Compound, Symmetry, Case, Functional, Remark, Result, experiment
LaZrCo₂Si₂, P3̄m1, "biaxially strained by -3% in the (0001) plane, cell otherwise fixed", SevenNet-l3i5 (machine-learned potential), -, "energy relative to the unstrained cell 33.30 meV/atom; mean in-plane stress, positive in tension -10.68 GPa", -
Y₂MgNi₉, R3m, -, DFT-r2SCAN, -, volume 13.6 Å³ per atom, -
GeAs4Te7, P-3m1, electrons, r2SCAN + spin-orbit coupling, "The undoped crystal's own electrons and holes change the coefficient by 10 μV/K or more up to 10¹⁸ per cm³ at 300 K, up to 10¹⁹ at 600 K and up to 10²⁰ at 900 K, and the second set's often at heavier doping and lower temperature too. Those values, of which some even have their sign reversed, hang on the gap, and on giving electrons and holes the same relaxation time. r2SCAN usually makes a gap too narrow", Seebeck coefficient at 300 K (doping 1e+18 per cm³) -177 μV/K; Seebeck coefficient at 300 K (doping 1e+19 per cm³) -154 μV/K; Seebeck coefficient at 300 K (doping 1e+20 per cm³) -113 μV/K, -
ordered Al₂CSe₀.₅S₀.₅, I4̄, -, DFT-r2SCAN, -, calculated least direct gap 1.87 eV, -
MgTe, P63/mmc, -, DFT-HSE06, -, calculated band gap 1.56 eV, MgTe (phase not stated): band gap = 3.5 eV (approximate value)
CaRhTeO6, P312, -, DFT-HSE06, -, sizes of the largest moments within atomic spheres (Rh) 0.55 μB; sizes of the largest moments within atomic spheres (O) 0.13 μB, -
Ta₅Ni, C2/m, -, DFT-r2SCAN, -, states at the Fermi level per eV per atom of its element (Ta 5d) 0.67; states at the Fermi level per eV per atom of its element (Ni 3d) 0.66, -
CoRu2Al3, P4/mmm, -, DFT-r2SCAN, -, unscreened plasma energy of free electrons 5.41 eV; lowest plasmon 22.95 eV; plasmonic quality −ε1/ε2 at 633 nm 0.19; sunlight absorbed by an opaque piece 40 %; daylight through a 10 nm film 42 %; mean interband ε2 from 800 to 2500 nm 24, -
Ti₀.₄₈₇Zr₀.₅₁₃S₂, P3̄m1, random-alloy phase, r2SCAN+rVV10, -, volume 21.1 Å³ per atom, -
GdCl₄, C2/m, -, r2SCAN+rVV10, -, distance to the next conduction band of its spin 0.01 eV; hole mass 13 m_e; hole mass within layers 8.9 m_e; hole density of states mass 14 m_e; effective density of valence states at 300 K 1.4e+21 per cm³; distance to the next valence band of its spin 0.00 eV, -
ordered TaGa₁.₅Al₁.₅, P4̄m2, -, DFT-r2SCAN, -, bulk modulus 145 GPa, -
Nb₅Ir₄Zn, P4/mmm, -, DFT-r2SCAN, -, mean Bader charge (Nb) 1.10 e; mean Bader charge (Ir) -1.23 e; mean Bader charge (Zn) -0.60 e, -
ordered GeSe₀.₅S₁.₅ (201̄) surface, Cm, "top layer S, then Se, from the bulk band edges", r2SCAN+rVV10, -, surface electron affinity 4.54 eV, -
Zr₂InC MAX phase, -, valence-band holes, HSE06 + spin-orbit coupling, -, highest power factor over relaxation time (900 K) 3.5 ×10¹⁰ W/(m K² s), -
YNiGa₄, Cmcm, "neutral yttrium vacancy (V_Y), Y-rich growth conditions", DFT-r2SCAN, -, formation energy 3.05 eV, -
CBr4, I-42m, at 3 GPa, DFT (LDA), -, volume 22.7 Å³ per atom, CBr4 (C2/c) at ambient pressure: volume = 31.88 Å³/atom (diffraction)
Ba₂BiScO₆, Fm3̄m, -, DFT-r2SCAN, -, strongest infrared line 231 cm-1; strongest infrared line's intensity 4892 km/mol; total infrared intensity 10070 km/mol; highest polar longitudinal frequency 672 cm-1, -
Zn₂InSb₂, P3̄m1, -, DFT-HSE06, -, volume 25.3 Å³ per atom, -
Ta₃Ni₅Sb₅, C2, -, DFT-r2SCAN, -, hole mass (along b) 0.72 m_e; hole mass (at 18° from c) 1.2 m_e; hole mass (at 18° from the normal to the bc plane) 4.9 m_e, -
Mg₂OSe, Pmmn, oxygen-on-selenium antisite (O_Se), r2SCAN with HSE06 band edges, -, unpaired electrons (charge +1) 1; unpaired electrons (charge 0) 0.00, -
Hf₂Zr₈Ti, C2/m, -, DFT-r2SCAN, -, states at Fermi level with spin-orbit coupling 1.04 per eV per atom; cohesive energy with spin-orbit coupling 5.50 eV/atom, -
ordered Hf₀.₇₅Zr₀.₂₅O₂, P1, -, DFT-r2SCAN, -, elastic constant (C11) 410 GPa; elastic constant (C12) 132 GPa; elastic constant (C13) 146 GPa; elastic constant (C22) 402 GPa; elastic constant (C23) 110 GPa; elastic constant (C33) 380 GPa, -
Ag₂MgTiS₄, I4̄, -, DFT-r2SCAN, -, elastic constant (C16) 0.5 GPa, -
TaMn₂S₆, C2/m, "two-dimensional crystal, 2 layers thick", PBEsol+DMFT, -, largest lasting moment of a d shell in the paramagnet 2.697 μB; largest instantaneous moment of a d shell 3.019 μB, -
LiB₁₃C₂, Imma, interstitial hydrogen (Hᵢ), r2SCAN with HSE06 band edges, -, transition level above valence band (+1/-1) 1.33 eV; transition level below conduction band (+1/-1) 2.06 eV, -
SrLuCuS₃, Cmcm, "strontium-on-lutetium antisite (Sr_Lu), growth conditions giving the lowest defect formation energy", r2SCAN with HSE06 band edges, -, formation energy with Fermi level at valence band top (charge 0) 1.45 eV; formation energy with Fermi level at valence band top (charge -1) 1.50 eV, -
ordered Mg₀.₆Hg₀.₄O, C2/m, -, vdW-DF3-opt2, -, density of states within about 0.2 eV of the Fermi level 0.128 states/eV per atom, -
HoCo₂In (001) surface, Pmma, "top layer In, then Ho", DFT-r2SCAN, -, outer atoms move out from slab middle (In) -0.05 Å, -
ScInAlN₃, P3m1, -2.25% uniaxial deformation along [11̄00], DFT-r2SCAN, -, calculated band gap 2.01 eV, -
ScSe2S, Cmcm, -, r2SCAN+rVV10, -, absorption of a small sphere in water (400 to 700 nm) 19 μm²/μm³; absorption of a small sphere in water (700 to 1350 nm) 0.81 μm²/μm³, -
Sc₂Ag, Cmcm, -, DFT-r2SCAN, -, colour CIELAB (L*) 77; colour CIELAB (a*) 0.00; colour CIELAB (b*) 5; colour CIELAB (C*) 5, -
CaMg₂Pd₉, P4/mmm, -, DFT-r2SCAN, -, "electrons per atom (filled shells, Pd 4d) 9.5; band centre from the Fermi level (filled shells, Pd 4d) -2.46 eV", -